Calculated properties

Calculations on Sr3ZnON2 [P4/mmm] with DFT (r2SCAN) yield a vibrational entropy at 50 K of 16.1 J/(mol K), a vibrational entropy at 100 K of 60.2 J/(mol K), a vibrational entropy at 200 K of 139.3 J/(mol K), a vibrational entropy at 298 K of 196.7 J/(mol K), a vibrational entropy at 600 K of 310.1 J/(mol K) and a vibrational entropy at 1000 K of 396.9 J/(mol K).
With PET-OMAD-S (machine-learned potential), we obtain for rock-salt lithium hydride (LiH) (remark: doubtful) a linear CTE α_avg (300 K) of 11.06 ppm/K, a macroscopic Grüneisen parameter at 300 K of 0.444, a Cp(300 K) of 27.56 J/(mol K) and an entropy at 298.15 K of 18.630 J/(mol K). Experiment gives it a linear thermal expansion coefficient of 36.1 10⁻⁶/K (NaCl type, 293 K, true coefficient, dilatometry), a heat capacity of 27.9 J/(mol K) (298.15 K) and a standard entropy of 20 J/(mol K) (298.15 K, evaluated compilation).
With r2SCAN+rVV10, we obtain for a-Si₀.₅₈Al₀.₃₃Ca₀.₀₉O₁.₇₄₅ (remark: a learned potential made the glass) a vibrational entropy at 300 K of 1.76 k_B per atom and a zero-point vibrational energy (ZPVE) of 97.4 meV atom⁻¹.
With PET-MAD, harmonic, on a structure that the potential relaxed and DFT didn't, we obtain for SnSc₂O₅ [C2/c] an edge ratio ν_high/ν_low of the lowest-lying vibrational band gap predicted by an ML potential (1 for a gapless spectrum) of 1, a ZPE (MLIP) of 68.6 meV atom⁻¹ and a harmonic lattice entropy at 298 K from ML force field phonons of 138.4 J/(mol K).
Calculations on Pt₂NdSi₂ [P4/nmm] with DFT (r2SCAN) (remark: 4f levels left out) yield an energy above the convex hull of 0.0 meV atom⁻¹, a DOS at the Fermi level of 0.45 per eV per atom, a γ_band of 5.35 mJ/(mol K²), a ρ_calc of 11.03 g/cm3 and an energy of formation including the spin-orbit interaction of -1.158 eV/atom.
Calculations on Sr₆P₃S [P2₁/c] with r2SCAN+rVV10 yield an energy above the convex hull of 115 meV atom⁻¹, an energy of cohesion of 3.90 eV/atom, a DOS at the Fermi level of 0.22 per eV per atom, a γ_band of 5.1 mJ/(mol K²) and a ρ_calc of 3.38 g/cm3.
Calculations on Ti3Se2Te4 [P-3m1] (on the lattice of Zr3Se2Te4) with PBEsol+DMFT yield a Sommerfeld coefficient γ of 10.422 mJ/(mol K²).
With DFT (r2SCAN), we obtain for Zr₃Hf₂Si₄ [P2₁/c] an energy above the convex hull of 56 meV atom⁻¹, an energy of cohesion of 6.26 eV/atom, a DOS at the Fermi level of 0.48 per eV per atom, a γ_band of 10.08 mJ/(mol K²), a ρ_calc of 7.53 g/cm3 and an energy of formation including the spin-orbit interaction of -0.873 eV/atom.
Calculations on Na2PtBr5 [Cmcm] with r2SCAN+rVV10 yield an energy above the convex hull of 68 meV atom⁻¹, an energy of cohesion of 2.98 eV/atom, a DOS at the Fermi level of 0.06 per eV per atom, a γ_band of 1.20 mJ/(mol K²), a ρ_calc of 4.56 g/cm3 and an energy of formation including the spin-orbit interaction of -1.004 eV/atom.
With DFT (r2SCAN), we obtain for TiTa2Ge6 [C222] an energy above the convex hull of 26 meV atom⁻¹, an energy of cohesion of 5.15 eV/atom, a DOS at the Fermi level of 0.22 per eV per atom, a γ_band of 4.77 mJ/(mol K²), a ρ_calc of 9.81 g/cm3 and an energy of formation including the spin-orbit interaction of -0.276 eV/atom.
With r2SCAN+rVV10, we obtain for CdI2-type titanium ditelluride (TiTe2) a specific heat (300 K) of 0.243 J/(g K) and an electronic contribution to the heat capacity of 0.9 J/(mol K).
Calculations on a-In₁₅S₈₅ with r2SCAN+rVV10 (remark: a learned potential made the glass) yield a vibrational entropy at 300 K of 3.99 k_B per atom and a zero-point vibrational energy (ZPVE) of 39.9 meV atom⁻¹.
Calculations on Ag₃Sn with 6 of 18 Ag atoms replaced by Zn and 3 of 6 Sn atoms by Al with DFT (r2SCAN) yield a relative formation volume ΔVf/V_elements of -2.59 %, a heat of formation (ΔH_form) of 0.0120 eV/atom and an E(compound) − E(competing phases) of 0.036 eV/atom.
With PBEsol+DMFT, we obtain for PdSi2 [I4/mmm] a Sommerfeld coefficient γ of 3.183 mJ/(mol K²).
Calculations on Pt₂IrFe₃ [P4/mmm] with DFT (r2SCAN) yield an energy above the convex hull of 1 meV atom⁻¹, an energy of cohesion of 5.71 eV/atom, a DOS at the Fermi level of 0.52 per eV per atom, a γ_band of 7.38 mJ/(mol K²), a ρ_calc of 15.14 g/cm3 and an energy of formation including the spin-orbit interaction of -0.281 eV/atom.
Calculations on PdNiCo₈ [P4/m] with r2SCAN, harmonic, at constant volume yield a harmonic heat capacity at 298 K by r2SCAN of 231 J/(mol K).
Calculations on TaNb6W [Amm2] with DFT (r2SCAN) yield an energy above the convex hull of 24 meV atom⁻¹, an energy of cohesion of 6.82 eV/atom, a DOS at the Fermi level of 1.16 per eV per atom, a γ_band of 21.92 mJ/(mol K²), a ρ_calc of 10.82 g/cm3 and an energy of formation including the spin-orbit interaction of -0.001 eV/atom.
Calculations on Sr₂NH (strontium nitride hydride) [R3̄m] with DFT (r2SCAN) yield a constant-volume heat capacity (Cv, 50 K) of 20.4 J/(mol K), a constant-volume heat capacity (Cv, 100 K) of 44.0 J/(mol K), a constant-volume heat capacity (Cv, 200 K) of 68.4 J/(mol K), a constant-volume heat capacity (Cv, 298 K) of 80.8 J/(mol K), a constant-volume heat capacity (Cv, 600 K) of 94.0 J/(mol K) and a constant-volume heat capacity (Cv, 1000 K) of 97.6 J/(mol K).
Calculations on Ho₃Ce₅N₈ [R3̄m] with DFT (r2SCAN) yield an energy above the convex hull of 25 meV atom⁻¹, a DOS at the Fermi level of 0.73 per eV per atom, a γ_band of 27.7 mJ/(mol K²), a ρ_calc of 8.72 g/cm3 and a total magnetization excluding the 4f moments of holmium of 0.00 μB per formula unit.
With DFT (r2SCAN), we obtain for Al₃Pd₂La [P6/mmm] a vibrational entropy at 50 K of 20.4 J/(mol K), a vibrational entropy at 100 K of 67.2 J/(mol K), a vibrational entropy at 200 K of 145.2 J/(mol K), a vibrational entropy at 298 K of 199.2 J/(mol K), a vibrational entropy at 600 K of 300.0 J/(mol K) and a vibrational entropy at 1000 K of 375.6 J/(mol K).
With r2SCAN+rVV10, we obtain for a-Ta₀.₈Ti₀.₁₃Si₀.₀₇O₂.₄ (remark: a learned potential made the glass) a vibrational entropy at 300 K of 2.36 k_B per atom and a zero-point vibrational energy (ZPVE) of 74.3 meV atom⁻¹.
With DFT (r2SCAN), we obtain for amorphous B₃₁Fe₆₁Zr₈ alloy (remark: a learned potential made the glass) a vibrational entropy at 300 K of 2.77 k_B per atom and a zero-point vibrational energy (ZPVE) of 54.7 meV atom⁻¹.
Calculations on Pd₃Mg [P6₃/mmc] with DFT (r2SCAN) yield an energy above the convex hull of 21 meV atom⁻¹, an energy of cohesion of 3.95 eV/atom, a DOS at the Fermi level of 1.14 per eV per atom, a γ_band of 10.72 mJ/(mol K²) and a ρ_calc of 9.35 g/cm3.
Calculations on MnNiCuO₄ [Imma] with harmonic phonons (r2SCAN+U, with PBEsol+U's Born charges) yield a vibrational entropy at 298 K (r2SCAN+U) of 121.8 J/(mol K), a CV at 298 K (harmonic, r²SCAN+U) of 130.9 J/(mol K), a min ωph(q) over cell-doubling q (r2SCAN+U, < 0 if imaginary) of 56 cm⁻¹, an ω_upper/ω_lower of the lowest-lying phonon gap (r2SCAN+U, 1 if none) of 1.01, an ω_max(Γ) (r2SCAN+U, no LO-TO splitting) of 671 cm⁻¹ and a largest imaginary phonon frequency (r2SCAN+U, reported as negative, 0 if none) of 0 cm⁻¹.